Crystal; Space group; Case; Theory; Atomic volume [A^3/atom]; experiment
zinc-blende BeSe; -; -; PBEsol; 16.9; -
AlGaScN3; P3m1, trigonal; -; MACE-MPA-0 (machine-learned potential); 9.9; -
Ni2ZrSi2; Fmmm, orthorhombic; -; LDA; 13.1; Ni2ZrSi2 (I4/mmm): volume 13.61 Å³/atom (diffraction)
KCN; R3m, rhombohedral; -; HSE06; 20.1; -
RuCsF3; Pm-3m, cubic; -; r2SCAN; 15.7; -
NiK2O3; Cmcm, orthorhombic; -; r2SCAN+U; 16.2; -
hexagonal close-packed Re; -; external pressure of 4 GPa; EAM (force field); 14.6; Re (P63/mmc) at ambient pressure: volume 14.71 Å³/atom (diffraction)
PdBa2Si2O7; P-42_1m, tetragonal; -; r2SCAN; 16.1; -
BeP2O6; P43212; -; r2SCAN; 11.7; BeP2O6 (P21/c): volume 11.51 Å³/atom (diffraction)
SmBi2; Cmcm; -; r2SCAN; 30.5; -
SmCo2P2; I4/mmm; -; r2SCAN; 14.3; -
α-alane (AlH3); -; external pressure of 5 GPa; PBEsol; 7.2; AlH3 (Pnnm) at ambient pressure: volume 9.52 Å³/atom (293 K, diffraction)